At the r2SCAN, from the optical spectrum level, Mg3Au2Zn (P-3m1) shows a Drude plasma energy ħω_p of 8.06 eV. At the r2SCAN, from the optical spectrum level, Cu3Au-type Mg$_{3}$In shows a Drude plasma energy ħω_p of 7.81 eV. At the r2SCAN, from the optical spectrum level, Sr4MgPd (F-43m) (wavelength: 633, thickness: 10) shows a Drude plasma energy ħω_p of 1.84 eV. According to r2SCAN, from the optical spectrum, TiNbN2 (P4/mmm) has a Drude plasma energy ħω_p of 9.16 eV. As measured, Ti0.5Nb0.5N (alloy, Fm-3m) has a plasma energy of 8.67 eV (film, ellipsometry). According to r2SCAN+rVV10, from the optical spectrum, MgTiIn2 (P4/mmm) has a Drude plasma energy ħω_p of 3.50 eV. At the r2SCAN, from the optical spectrum level, Sr$_{4}$Rh$_{3}$C$_{5}$ (No. 12) shows a Drude plasma energy ħω_p of 2.06 eV. According to r2SCAN, from the optical spectrum, Rb$_{3}$O (No. 193) has a Drude plasma energy ħω_p of 1.97 eV. At the r2SCAN, from the optical spectrum level, SmZrSn (No. 139) shows a Drude plasma energy ħω_p of 2.85 eV. At the PBEsol, from the optical spectrum level, HoTaC$_{2}$ (No. 166) (wavelength: 633, thickness: 10) shows a Drude plasma energy ħω_p of 3.30 eV. At the r2SCAN, from the optical spectrum level, Ti$_{3}$Ta$_{3}$N$_{7}$ (No. 146) shows a Drude plasma energy ħω_p of 2.11 eV. According to r2SCAN, from the optical spectrum, TiTa$_{2}$Mo (No. 71) has a Drude plasma energy ħω_p of 5.88 eV. According to r2SCAN, from the optical spectrum, La$_{2}$Ni$_{3}$ZnSi$_{4}$ (No. 115) has a Drude plasma energy ħω_p of 4.39 eV. According to r2SCAN, from the optical spectrum, NbNi4Zn (F-43m) has a Drude plasma energy ħω_p of 3.23 eV.